Calculated properties

BaRu(BO3)2 (space group R-3) by r²SCAN → Neel temperature 41 K, mean field temperature 62 K, Curie Weiss temperature 55 K, magnon bandwidth 24 meV, fastest magnon speed 2.2 km/s, slowest magnon speed 0.84 km/s
monoclinic ZrTiSe3 (space group C2/m, monoclinic) by r²SCAN → Neel temperature 158 K, mean field temperature 216 K, magnon bandwidth 118 meV
rhombohedral Ba2Ta3WO12 (space group R-3m, rhombohedral) by r2SCAN+U → Neel temperature 3.2 K, mean field temperature 4.4 K, Curie Weiss temperature -4.4 K, magnon bandwidth 2.3 meV, fastest magnon speed 2.0 km/s, slowest magnon speed 1.0 km/s
tetragonal Sr4CuZnW2O12 (space group P4/m, tetragonal) by r2SCAN+U → Neel temperature 22 K, mean field temperature 50 K, Curie Weiss temperature -58 K, magnon bandwidth 28 meV, fastest magnon speed 23 km/s
Na2AgF4 (space group P21/c) by r²SCAN → Neel temperature 2.3 K, mean field temperature 4.3 K, Curie Weiss temperature -3.7 K
monoclinic TlMgMnBr5 (space group C2/c, monoclinic) by r2SCAN+U+rVV10 → Neel temperature 2.0 K, mean field temperature 2.9 K, Curie Weiss temperature -4.0 K, magnon bandwidth 0.33 meV, fastest magnon speed 0.22 km/s, slowest magnon speed 0.13 km/s
triclinic SrCo(PO4)2 (space group P-1, triclinic) by r2SCAN+U → Neel temperature 4.8 K, mean field temperature 34 K, Curie Weiss temperature -34 K, magnon bandwidth 4.5 meV, fastest magnon speed 2.5 km/s
tetragonal RaAgF4 (space group I4/mcm, tetragonal) by r²SCAN → Neel temperature 3.6 K, mean field temperature 5.4 K, Curie Weiss temperature -8.0 K, magnon bandwidth 4.4 meV, fastest magnon speed 3.1 km/s, slowest magnon speed 1.1 km/s
SrMoO3 (space group P4/mmm) by r²SCAN → Neel temperature 583 K, mean field temperature 766 K, magnon bandwidth 308 meV, fastest magnon speed 110 km/s, slowest magnon speed 52 km/s
trigonal Ti2W (space group P-3m1, trigonal) by r²SCAN (remark: The state that began with all its spins parallel has lost its moments, and lies 10.0 meV per spin above this order in r2SCAN, which is far less than parallel spins do in the model. So its spins don't follow the model, and none of these values can be relied on) → Neel temperature 222 K, mean field temperature 280 K, Curie Weiss temperature 75 K, magnon bandwidth 301 meV, fastest magnon speed 59 km/s
orthorhombic Ca3MnO4 (space group Pmmm, orthorhombic) by r2SCAN+U → Neel temperature 20 K, mean field temperature 48 K, Curie Weiss temperature -49 K, magnon bandwidth 5.0 meV, fastest magnon speed 3.3 km/s, slowest magnon speed 0.64 km/s
tetragonal Ra3Tc2O7 (space group I4/mmm, tetragonal) by r²SCAN → Neel temperature 529 K, mean field temperature 954 K, Curie Weiss temperature -832 K, magnon bandwidth 191 meV, fastest magnon speed 75 km/s
NiIrO4 (space group Cmmm) by r²SCAN → Neel temperature 354 K, mean field temperature 502 K, magnon bandwidth 356 meV, fastest magnon speed 53 km/s
monoclinic CeFe2GeO6 (space group C2/m, monoclinic) by r2SCAN+U → Neel temperature 28 K, mean field temperature 46 K, Curie Weiss temperature -63 K, magnon bandwidth 6.4 meV, fastest magnon speed 2.8 km/s, slowest magnon speed 1.5 km/s
Sr2FeO3Cl (space group P4/nmm) by r²SCAN → Neel temperature 349 K, mean field temperature 781 K, Curie Weiss temperature -731 K, magnon bandwidth 87 meV, fastest magnon speed 37 km/s; vs measured: Néel temperature = 311 K (roughly, by Mössbauer spectroscopy, on a powder)
trigonal Sr3Cr2MoO9 (space group P-3m1, trigonal) by r²SCAN → Neel temperature 257 K, mean field temperature 455 K, Curie Weiss temperature -584 K, magnon bandwidth 78 meV, fastest magnon speed 32 km/s, slowest magnon speed 26 km/s